Simulation summary

- SnGeSSe (Pmmn): GGA-PBEsol volume per atom 22.4 Å3/atom
- tetragonal Zr2Co (No. 140): r²SCAN volume per atom 18.4 Å3/atom; vs experimental value: volume = 18.62 Å³/atom (diffraction)
- monoclinic Sr2Bi2O2Te3 (No. 12): r²SCAN volume per atom 28.6 Å3/atom
- β-SiC, ε_biax = +1.5% in the (110) plane: GGA-PBEsol volume per atom 10.6 Å3/atom; vs experimental value: unstrained SiC (F-43m): volume = 10.35 Å³/atom (diffraction)
- ScZr5O9Se2F (Pmm2): r²SCAN volume per atom 13.3 Å3/atom
- monoclinic Fe2PdS4 (No. 12): r2SCAN+rVV10 volume per atom 16.3 Å3/atom
- Rb3Y3HfS8 (R-3m): r2SCAN+rVV10 volume per atom 27.8 Å3/atom
- orthorhombic Cs5AgNi2Al2O10 (No. 42): r2SCAN+U volume per atom 22.4 Å3/atom
- rhombohedral Sr2PtPd3 (No. 166): rev-vdW-DF2 volume per atom 20.1 Å3/atom
- InGaN2 (Pna21): r2SCAN+rVV10 volume per atom 13.2 Å3/atom
- monoclinic AgGaSeS (No. 7): HSE volume per atom 23.5 Å3/atom
- trigonal GaAl3As3Sb (No. 156): LDA volume per atom 23.8 Å3/atom
- cubic AuCr4S8 (No. 216): r²SCAN volume per atom 18.7 Å3/atom
- tetragonal Na3SbS4 (P-421c): r²SCAN volume per atom 23.3 Å3/atom; vs experimental value: volume = 23.39 Å³/atom (diffraction)
- Co2CrIn Heusler alloy: r²SCAN volume per atom 13.7 Å3/atom
- orthorhombic Ti3Ru3AsP2 (No. 62): r2SCAN+rVV10 volume per atom 14.0 Å3/atom
- trigonal Ga5AlP4As2 (No. 156), uniaxial strain ∥ [11-20]: -1%: GFN1-xTB (tight binding) volume per atom 23.7 Å3/atom
- hexagonal NiRh4Bi5 (No. 187): r2SCAN+rVV10 volume per atom 20.4 Å3/atom
- monoclinic Cs2CoP4O12 (No. 14): r2SCAN+U volume per atom 16.4 Å3/atom
- L10 TiRh: SCAN volume per atom 14.6 Å3/atom; vs experimental value: volume = 14.95 Å³/atom (diffraction)
- tetragonal In2BPBi2 (No. 119): GGA-PBEsol volume per atom 27.3 Å3/atom
- zinc-blende ZnPo: HSE06+D3 volume per atom 30.4 Å3/atom; vs experimental value: volume = 31.39 Å³/atom (diffraction)
- trigonal CaScCu2Ga2 (No. 164): r²SCAN volume per atom 18.5 Å3/atom
- rhombohedral PdHg6 (No. 166): GGA-PBEsol volume per atom 27.1 Å3/atom
- orthorhombic CsSnH (No. 40): GGA-PBEsol volume per atom 32.5 Å3/atom
- cubic NiPt(CN)6 (No. 225): r²SCAN volume per atom 20.1 Å3/atom
- Ca2Ru1.5Sb0.5O7 (No. 227), statistically disordered mixed crystal: r²SCAN volume per atom 12.2 Å3/atom
- wurtzite-stannite Cu2CdSiS4, ε_biax = +0.75% in the (010) plane: SevenNet-l3i5 (machine-learned potential) volume per atom 19.7 Å3/atom; vs experimental value: unstrained Cu2CdSiS4 (Pmn21): volume = 19.24 Å³/atom (diffraction)
- Ta5Si1.5Ga1.5 (No. 140), statistically disordered mixed crystal: r²SCAN volume per atom 16.2 Å3/atom
- orthorhombic Y3SeP2 (No. 71): r²SCAN volume per atom 23.2 Å3/atom
- orthorhombic SrCu2GeSe4 (No. 23): r²SCAN volume per atom 24.2 Å3/atom
- monoclinic Na3NpSb2Se6 (No. 12): r2SCAN+rVV10 volume per atom 25.8 Å3/atom